Calculated properties

Formula, Symmetry, System, Theory, Remark, Result, experiment
Ba2CmTaO6, R-3, -, HSE06, -, calculated least direct gap 4.47 eV; calculated band gap with spin-orbit coupling 3.90 eV, -
A15 Mo3Al, -, -, MS2, -, density of states within about 0.4 eV of the Fermi level 0.452 states/eV per atom, -
Rb2KRhF6, Fm-3m, -, r2SCAN, -, energy of formation -2.63 eV/atom, -
Cs4Au6S5, P31m, at 300 K, r²SCAN+rVV10, -, median free path (heat carriers) 10 nm; median speed (heat carriers) 1.1 km/s; median lifetime (heat carriers) 8.8 ps, -
stishovite (SiO2), P42/mnm, -, r2SCAN, -, lattice thermal conductivity along a at 300 K by the Boltzmann equation in r2SCAN 66.15 W/(m K); lattice thermal conductivity along b at 300 K by the Boltzmann equation in r2SCAN 66.15 W/(m K); lattice thermal conductivity along c at 300 K by the Boltzmann equation in r2SCAN 119.61 W/(m K); free path beyond which half of the heat is carried at 300 K by the Boltzmann equation in r2SCAN 49.3 nm; mean lattice thermal conductivity with one isotope of each element at 300 K by the Boltzmann equation in r2SCAN 85.81 W/(m K); share of the heat-carrying phonons' scattering that is by four-phonon collisions at 300 K by the Boltzmann equation in r2SCAN 2.0 %, "thermal conductivity 80 W/(m K) (single crystal, 295 K, time-domain thermoreflectance)"
Ca on SiGe(001), -, -, r²SCAN with HSE06 band edges, -, electron barrier 0.24 eV; hole barrier 0.80 eV, -
Sr2Au3Ge, R-3m, "+1.5% biaxial strain parallel to (0001), zero out-of-plane strain", PBEsol, without LO-TO splitting, top optical phonon 145 cm-1, -
TiSiO4, F-43m, Al on Si's site, r²SCAN with HSE06 band edges, further charges may be stable, zero phonon line (electron capture at charge 0) 4.10 eV; relaxation energy (electron capture at charge 0) 1.07 eV; mean phonon energy (electron capture at charge 0) 90 meV; lower bound on the Huang Rhys factor (electron capture at charge 0) 11.9; classical barrier to nonradiative capture (electron capture at charge 0) 2.13 eV; emission peak if radiative (electron capture at charge 0) 3.03 eV, -
SrHfTe3, C2/m, -, r²SCAN+rVV10, -, highest phonon frequency 181 cm-1; highest longitudinal phonon frequency at gamma 181 cm-1; mean phonon frequency 102 cm-1; Debye temperature of the mean phonon frequency 195 K; widest phonon gap 0 cm-1; zero point energy 18.9 meV/atom, -
cubic pyrochlore Bi2Ti2O7, -, "gap: HSE06, wavelength: 248, period: 100, width: 30, height: 150", an index that was given by hand, with an index that was given by hand, wire-grid extinction ratio at 248 nm 59.7 dB; wire-grid transmittance at 248 nm 41 %; film's refractive index n at 248 nm 2.77; film's extinction coefficient k at 248 nm 1.63, -
CoPt2Cu, P4/mmm, -, EAM (force field), without LO-TO splitting, top optical phonon 245 cm-1, -
Sr2Ca4TeSe5, C2, +1.12% shear strain between [100] and [010], r2SCAN, -, energy relative to the unstrained cell 0.347 meV/atom; shear stress 0.345 GPa, -
RbNa2Sn2Cl7, Imm2, -, r²SCAN+rVV10, -, "band centre from the valence band top (filled shells, Cl 3p) -3.34 eV", -
LiLaZr2N4, Cmcm, -, r2SCAN, -, field gradient Vzz (Li) -0.027 ×10²¹ V/m²; field gradient's asymmetry (Li) 0.45; quadrupole coupling size (Li) 0.026 MHz; highest NQR line (Li) 0.013 MHz; field gradient Vzz (La) 7.93 ×10²¹ V/m²; field gradient's asymmetry (La) 0.94, -
C2H7MnO8P, P21/c, -, r²SCAN+U+rVV10, -, bulk modulus 43 GPa, -
MgAs2S4, C2/m, -, r²SCAN+rVV10, -, elastic constant (C44) 18.9 GPa; elastic constant (C55) 19.3 GPa; elastic constant (C66) 33.6 GPa; elastic constant (C15) 6.9 GPa; elastic constant (C25) -4.7 GPa; elastic constant (C35) 1.9 GPa, -
Ca2Mg2CuP3, P63/mmc, at 300 kelvin, r2SCAN, -, median free path (heat carriers) 19 nm; median speed (heat carriers) 2.9 km/s; median lifetime (heat carriers) 7.0 ps, -
cubic AlAs(110)/orthorhombic RuSb2(110) stack, -, -, r²SCAN+rVV10, -, work of separation 0.797 J/m²; shortest distance across 2.63 Å; interface dipole 0.147 eV, -
Rb4CuHg3F12, I4/mmm, -, r2SCAN, -, mean electron mass 0.60 m_e, -
GaAs, -, substitutional magnesium on the gallium site neighboring substitutional silicon on the gallium site, r2SCAN, -, binding energy (positive if they attract) (Mg_Ga(-1) + Si_Ga(+1) → Mg_Ga–Si_Ga(0)) 0.31 eV, -
La4N2Te2S, C2/m, holes, HSE06 + spin-orbit coupling, -, "highest power factor over relaxation time (with a coefficient of at least 100 microvolt per K, 300 K) 5.3 ×10¹⁰ W/(m K² s)", -
In0.75Ga0.25Sb–InAs0.0625Sb0.9375 heterointerface (substrate: In0.75Al0.25Sb(110)), -, -, HSE06 + spin-orbit coupling, a layer has next to no gap, electron barrier from the first layer into the second 0.013 eV; hole barrier from the first layer into the second -0.030 eV; calculated first layer's gap 0.048 eV; calculated second layer's gap 0.032 eV, -
Ca2TiIr3Ge4, P-4m2, -, r2SCAN, -, mean Bader basin volume (Ca) 13.2 Å³; mean Bader basin volume (Ti) 11.3 Å³; mean Bader basin volume (Ir) 25.0 Å³; mean Bader basin volume (Ge) 17.7 Å³, -
Y6MoO12, R-3, Y 3d5/2 core level, HSE06, -, binding energy from the valence band top 152.90 eV, -